First-principles data

BaLaCuSe<sub>3</sub> (#63); r²SCAN + spin-orbit coupling; undoped conductivity over relaxation time (900 K): 0.0012 ×10¹⁸ per Ω m s
Sr<sub>2</sub>AgAu<sub>3</sub>Zn<sub>4</sub> (#115); r2SCAN; shear modulus: 11.5 GPa; Young's modulus: 32.7 GPa; Poisson ratio: 0.42; density: 8.86 g/cm³; hydrostatic bulk modulus: 70.3 GPa; universal anisotropy index: 4.9
AgCoNi<sub>2</sub> (#44); r2SCAN; density of states within about 0.2 eV of the Fermi level: 0.915 states/eV per atom; mean Fermi velocity: 2.879 10⁵ m/s; spin polarisation near the Fermi level: -68.93 %; largest spin moment on one atom: 1.966 μB
zinc-blende GeSi(100) (#216); r2SCAN (remark: may be polar); surface energy: 1.3 J/m2
Ca<sub>28</sub>Ga<sub>11</sub> (#44); r2SCAN; density: 2.62 g/cm³
Au2Zn2Al (Pmmn); r2SCAN; states at Fermi level with spin-orbit coupling: 0.29 per eV per atom
BaScIrO6 (P312); r²SCAN shifted to the HSE06 gap; computed onset above band gap: 0.11 eV; onset of direct absorption at 10 per μm: 1.40 eV; direct absorption at 589 nm: 1.6 per μm; efficiency of an ideal solar cell 0.5 μm thick by direct absorption: 29.6 %
HfTi<sub>2</sub>S<sub>6</sub> (#12), at the lattice parameters of HfZr<sub>2</sub>S<sub>6</sub>; r²SCAN+D3(BJ); mean distance to the nearest neighbour: 2.467 Å; mean distance from the Ti site to its 6 nearest neighbours: 2.476 Å
Ta<sub>4</sub>Nb<sub>5</sub>Rh<sub>2</sub> (#12); r2SCAN; elastic constant (C44): 66.9 GPa; elastic constant (C55): 75.8 GPa; elastic constant (C66): 62.7 GPa; elastic constant (C15): -4.7 GPa; elastic constant (C25): -7.3 GPa; elastic constant (C35): 1.7 GPa
PrSF (#129); r²SCAN shifted to the HSE06 gap (remark: 4f levels left out); computed onset above band gap: 0.49 eV; onset of direct absorption at 10 per μm: 4.53 eV; direct absorption at 589 nm: 0.00 per μm; efficiency of an ideal solar cell 0.5 μm thick by direct absorption: 9.3 %
CuGaTeSe (#9), Ga<sub>Cu</sub> defect; HSE06 (remark: further charges may be stable); transition level above valence band (+2/0): 0.86 eV; transition level below conduction band (+2/0): 0.50 eV
Lu<sub>2</sub>HgO<sub>4</sub> (#12); HSE06; computed least direct gap: 3.60 eV; computed band gap with spin-orbit coupling: 3.56 eV
Ba4CuSb3O12 (Im-3m); r2SCAN; mean Bader basin volume (Ba): 21.8 Å³; mean Bader basin volume (Cu): 10.3 Å³; mean Bader basin volume (Sb): 9.3 Å³; mean Bader basin volume (O): 13.0 Å³
ThSi2-type yttrium disilicide; r2SCAN; volume: 19 Å³/atom; vs experiment: YSi2 (P6/mmm): volume = 17.53 Å³/atom (diffraction)
La<sub>2</sub>MnRh<sub>3</sub>P<sub>4</sub> (#115); r2SCAN; field gradient Vzz (La): 1.82 ×10²¹ V/m²; field gradient's asymmetry (La): 0.32; quadrupole coupling size (La): 9.05 MHz; highest NQR line (La): 1.92 MHz; field gradient Vzz (Mn): 0.91 ×10²¹ V/m²; field gradient's asymmetry (Mn): 0.36
La<sub>3</sub>Mg<sub>2</sub>Pd<sub>3</sub> (#193); r2SCAN; interband ε2 (3 eV): 10; interband ε2 (5 eV): 6.2
a-Ge-Se-Te (33 at.% Se and 24 at.% Te, balance Ge); r2SCAN (remark: a learned potential made the glass); static dielectric constant: 23.126
face-centered tetragonal indium; r2SCAN; spread of the superconducting gap over the Fermi surface in r2SCAN, with any correction for spin-orbit coupling: 36 %; London penetration depth without defects in r2SCAN, with any correction for spin-orbit coupling: 27 nm; coherence length without defects in r2SCAN, with any correction for spin-orbit coupling: 230 nm; product of λ and the phonons' mean square energy in r2SCAN, with any correction for spin-orbit coupling: 52 meV²; logarithmic mean energy of the phonons that couple: 5.0 meV
Mg<sub>2</sub>HfPt<sub>9</sub> (#123); r2SCAN; permittivity at 633 nm (ε1): 11; permittivity at 633 nm (ε2): 26
SrZn<sub>2</sub>WN<sub>4</sub> (#121); r2SCAN; mean on site force constant (Sr): 134 N/m; mean on site force constant (Zn): 116 N/m; mean on site force constant (W): 767 N/m; mean on site force constant (N): 252 N/m
C<sub>10</sub>H<sub>16</sub>Cl<sub>6</sub> (#15); r²SCAN+rVV10; energy above hull: 72 meV/atom; cohesive energy: 4.09 eV/atom; density: 1.64 g/cm³
MgCu<sub>15</sub>Zn<sub>4</sub> (#123); r2SCAN; states at the Fermi level: 0.27 per eV per atom
NaMgAgF<sub>6</sub> (#149); SevenNet-l3i5 (machine-learned potential); energy of formation: -2.3 eV/atom
MgB<sub>7</sub> (magnesium heptaboride) (#74); HSE06; computed band gap: 2.2 eV; vs experiment: band gap = 1.9 eV (single crystal, UV-vis spectroscopy)
Rb2YUS4 (P2/m); r²SCAN+rVV10; volume: 28 Å³/atom
TiTaNb<sub>6</sub> (#38); r2SCAN; density: 9.104 g/cm³; mean distance to the nearest neighbour: 2.821 Å; lattice constant a: 4.617 Å; lattice constant b: 6.616 Å; lattice constant c: 9.390 Å; mean distance from the Nb site to its 8 nearest neighbours: 2.853 Å
amorphous Ge7Te54S39; r²SCAN+rVV10; density: 4.516 g/cm³; Young's modulus: 17.392 GPa; mean coordination: 2.277; mean bond length: 2.530 Å
IrPt<sub>3</sub>Si<sub>4</sub> (#6); r2SCAN; elastic constant (C11): 343 GPa; elastic constant (C12): 154 GPa; elastic constant (C13): 123 GPa; elastic constant (C22): 285 GPa; elastic constant (C23): 165 GPa; elastic constant (C33): 338 GPa
Sc<sub>2</sub>TiCo<sub>2</sub> (#71); r2SCAN; volume: 16 Å³/atom
Pt<sub>2</sub>Ni<sub>2</sub>GeSi (#99), Co<sub>Ni</sub> defect, 1 out of 8; MACE-MPA-0 (machine-learned potential); substitution energy: 0.3 eV
TaPt2 (Cmcm); r2SCAN; reflectance (450 nm): 50 %; reflectance (550 nm): 50 %; reflectance (633 nm): 48 %; reflectance (650 nm): 47 %
ThAg<sub>2</sub>P<sub>2</sub> (#164); r2SCAN; rms displacement along one axis at 0 K (Th): 0.029 Å; rms displacement along one axis at 0 K (Ag): 0.045 Å; rms displacement along one axis at 0 K (P): 0.048 Å